First-principles data

r2SCAN+rVV10 gives Sr3Ge2Si2Te [I-42m, #121] a compression modulus of 37 GPa. As measured, FeSb3 (Im-3) has a bulk modulus of 86 GPa (skutterudite (CoAs3 type), powder, high-pressure XRD). r2SCAN gives FeSb3 skutterudite a compression modulus of 72 GPa. r2SCAN+rVV10 predicts that CaMnIn4Se8 [R3m] has a compression modulus of 57 GPa. r2SCAN predicts that PrMo6Se8 [R-3, #148] has a compression modulus of 76 GPa. PET-OMat-S (machine-learned potential) predicts that MgCu2SiS4 [I-42m, #121] has a compression modulus of 76 GPa. r2SCAN+rVV10 gives Ce(HPO3)2 [P-3m1, #164] a compression modulus of 36 GPa. PET-MAD-S 1.6 (machine-learned potential) predicts that W2P3 [P-6m2, #187] has a compression modulus of 189 GPa. r2SCAN predicts that Ca2ZrIr4Ge3 [P-4m2, #115] has a compression modulus of 142 GPa. r2SCAN gives V3Al [P4/mmm] a compression modulus of 139 GPa. r2SCAN+U predicts that NiGa2TeO6 [C2/c] has a compression modulus of 117 GPa. r2SCAN predicts that Rb2KBa2W2O8(AsO4) [P-1] has a compression modulus of 27 GPa. r2SCAN+rVV10 predicts that Cs2TlAs3P4 [Pnma, #62] has a compression modulus of 16 GPa. PBEsol gives Sc2AgAl [P4/mmm, #123] a compression modulus of 86 GPa. EAM (force field) predicts that TaNi [Pm-3m, #221] (remark: doubtful: the cell is unstable against strain in DFT) has a compression modulus of 157 GPa. r2SCAN predicts that Ca5Ge3 [I4/mcm, #140] has a compression modulus of 41 GPa. r2SCAN predicts that GdFe4B [P6/mmm, #191] has a compression modulus of 146 GPa. r2SCAN gives LaTiNi [Pnma, #62] a compression modulus of 73 GPa. r2SCAN predicts that La8Ir4Ag [C2/m, #12] has a compression modulus of 43 GPa. r2SCAN gives Zr4CoPd [P4/mcc, #124] a compression modulus of 125 GPa. PBEsol predicts that RbLuPo2 [R-3m, #166] (remark: doubtful: it relaxed to a cell whose proportions differ from the given one's by over 8%) has a compression modulus of 27 GPa. r2SCAN gives BaIr2P2 [I4/mmm] a compression modulus of 110 GPa. r2SCAN+rVV10 predicts that trigonal GeSb4Te7 has a compression modulus of 34 GPa. MACE-MPA-0 (machine-learned potential) gives Cr2SnC [R3m, #160] a compression modulus of 107 GPa. r2SCAN predicts that PtSiP4 [P21/c, #14] has a compression modulus of 150 GPa. r2SCAN predicts that HfNb2As [Cmcm, #63] has a compression modulus of 170 GPa. r2SCAN gives Ag6AuSn [P-6m2, #187] a compression modulus of 101 GPa. PBEsol gives ZrNiCu4 [F-43m, #216] a compression modulus of 170 GPa. r2SCAN+U predicts that Ba4TiNb3O12 [Im-3m] has a compression modulus of 182 GPa. PBEsol predicts that BaSrSe2O8 [P-3m1, #164] has a compression modulus of 48 GPa. r2SCAN predicts that Y5Sn3S [P63/mcm, #193] has a compression modulus of 73 GPa. r2SCAN+rVV10 predicts that Na2(HPO3F)2·5H2O [C2/c, #15] has a compression modulus of 24 GPa. r2SCAN+rVV10 predicts that BiAuS2 [Cm, #8] has a compression modulus of 29 GPa.